Simulation summary

We ran r2SCAN shifted to the HSE06 gap on Ba3SrTc2N6 [P-3m1] and found that its calculated absorption edge offset above E_g is 0.18 eV, its direct-transition absorption onset at α = 10 × 10⁴ cm⁻¹ is 3.98 eV, its direct optical absorption coefficient α at λ = 589 nm is 0.00 per μm and its photovoltaic efficiency limit of a 0.5 μm film from direct optical transitions is 9.4 %.
When Li2Nb3O6 [P63/mcm] (spin-orbit: if heavy) is calculated with isotropic Eliashberg theory in r2SCAN, the T_c (iso. Eliashberg, r2SCAN, incl. any SOC correction) is 8.5 K.
When Sc2Se3(001) [Fddd] covered by K2SO4(001) [Pnma] is calculated with r2SCAN+rVV10, the work of separation (WoS) is 0.43 J/m², the shortest nearest-neighbor distance across the interface is 2.06 Å and the interface dipole is -1.69 eV.
We ran r2SCAN on skutterudite LaRu4Sb12 and found that its number of 5s electrons per antimony atom in filled states is 1.6, its centre of gravity of the occupied Sb 5s states with respect to the Fermi energy is -9.05 eV, its number of 5p electrons per antimony atom in filled states is 3.2 and its centre of gravity of the occupied Sb 5p states with respect to the Fermi energy is -2.77 eV.
When Mn1 Nb1 Ta1 [Imma] is calculated with HSE06 (remark: doubtful: it relaxed to a cell whose proportions differ from the given one's by over 8%), the lowest optical phonon frequency at Γ (imaginary shown as negative) is 116.5 cm⁻¹.
We ran HSE06 on a (111)-cut slab of Mg8 Si1 Sn3 (≈12 Å thick, Mg → Cd substitution at the outermost Mg sites) and found that its VBM depth below vacuum is 3.93 eV.
When Fe1 Ge1 Mn2 (111) [F-43m] (outermost layer a half-occupied layer of Mn, subsurface Ge) is calculated with r2SCAN, the work function Φ is 4.06 eV.
We ran SevenNet-0 (machine-learned potential) on Cl1 H1 Na2 O1 [P21/m] and found that its ΔH_f is -1.57 eV/atom.
When IrGe(001) [Pnma] covered by Ti2O3(01-12) [R-3c] is calculated with r2SCAN+rVV10, the work of separation (WoS) is 1.39 J/m², the shortest nearest-neighbor distance across the interface is 1.98 Å and the contact potential difference Φ(Ti2O3) − Φ(IrGe) is -1.75 eV.
We ran rVV10 on Br4 I2 Nb1 O2 Ta1 [Cm] (ε_[001] = +1.6%, uniaxial) and found that its lowest optical phonon frequency at Γ (imaginary shown as negative) is -88.03 cm⁻¹.
We ran r2SCAN+rVV10 on Br9 Cs3 Er2 [R-3c] (T = 300 K) and found that its lattice component of thermal conductivity (κ_l) is 0.31 W/(m K), its lattice thermal conductivity without isotope scattering is 0.32 W/(m K), its lattice thermal conductivity including grain-boundary scattering (100 nm grains) is 0.29 W/(m K), its thermal diffusivity of the lattice is 0.28 mm²/s, its C_V/V is 1.14 MJ/(m³ K) and its heat-capacity-weighted mean anharmonic linewidth relative to frequency (%) is 5.4.
We ran r2SCAN + SOC on Co3 Fe2 [I4/mmm] and found that its magnetic polarization J (spin only) is 2.32 T.
We ran BLYP on CsGdHgSe3 [Cmcm] and found that its cell parameter a is 4.465 Å, its cell parameter along the b axis is 16.830 Å and its c is 11.530 Å. Measurements on it find a = 4.276, b = 15.877, c = 11.114 Å (153 K, diffraction, on the paper's own axes).
When TiBiH [P4/nmm] is calculated with r2SCAN+D4, the density is 8.42 g/cc, the decomposition energy (negative if stable) is 1 meV/atom and the total density of states (TDOS) at E_F is 0.46 per eV per atom.
We ran r2SCAN + SOC on free holes in Ba1 Ca1 Si1 [Pnma] (remark: The undoped crystal's own electrons and holes change the coefficient by 10 μV/K or more up to 10¹⁹ per cm³ at 600 K and up to 10²⁰ at 900 K, and the second set's often at heavier doping and lower temperature too. Those values, of which some even have their sign reversed, hang on the gap, and on giving electrons and holes the same relaxation time. r2SCAN usually makes a gap too narrow. HSE06 gives these bands a gap of 0.68 eV) and found that its Seebeck coefficient α for a doping density of 1e+18/cm³ at 600 K is 47 μV/K, its Seebeck coefficient α for a doping density of 1e+19/cm³ at 600 K is 432 μV/K, its Seebeck coefficient α for a doping density of 1e+20/cm³ at 600 K is 263 μV/K and its Seebeck coefficient α for a doping density of 1e+21/cm³ at 600 K is 111 μV/K.
When Ca3YLu2Ni6 [Cmmm] is calculated with BEEF-vdW (remark: doubtful: it includes the strain energy of another functional's geometry), the ΔH_f is -0.27 eV/atom.
We ran HSE06 on As1 Cl6 Cu1 Rb2 [Fm-3m] and found that its calculated band-gap energy is 1.46 eV.
We ran r2SCAN on Ag2ZnSiS4 [I-4] and found that its electronic contribution to the dielectric constant is 5.92.
We ran learned potential, on a structure that it relaxed and DFT didn't on Ge1 Ni2 Ti1 (11-20) [P63/mmc] and found that its hydrogen adsorption energy predicted by a machine-learning interatomic potential on a structure optimised by the potential rather than by DFT is -0.87 eV, its OH adsorption energy E_ads by machine-learned force field (MLFF-optimised geometry, not re-optimised with DFT) is -1.27 eV and its E_ads(H) − E_ads(OH) (ML potential energies and geometry, not DFT-relaxed) is 0.40 eV.
When F1 Na1 O4 S1 Zn1 (130) [C2/c] (outermost layer 2 O, subsurface OF, from the bulk band edges) is calculated with r2SCAN, the VBM depth below vacuum is 7.69 eV.
We ran r2SCAN-L on Ag4 Bi1 Pt4 [I4/mmm] and found that its mean density of states in a window of roughly ±0.2 eV centred on E_F is 0.502 states/eV per atom.
We ran r2SCAN+U on CsCrP2O7 [P21/c] and found that its hole effective mass along [010] is 4.8 m_0, its a-axis hole effective mass is 8.4 m_0 and its hole effective mass perpendicular to the ab plane is 14 m_0.
We ran r2SCAN+rVV10 on Ba2Sr3LaTe6 [C2/m] and found that its calculated band gap including spin-orbit coupling is 0.00 eV.
When Mo2O3 [R-3c] (at 300 K) is calculated with r2SCAN+U, the force from third-order IFCs as % of that from second-order IFCs at classical thermal displacements is 16, the Γ_4ph as a percentage of Γ_total for heat-carrying phonons is 2 and the off-diagonal contribution to lattice thermal conductivity in percent is 1.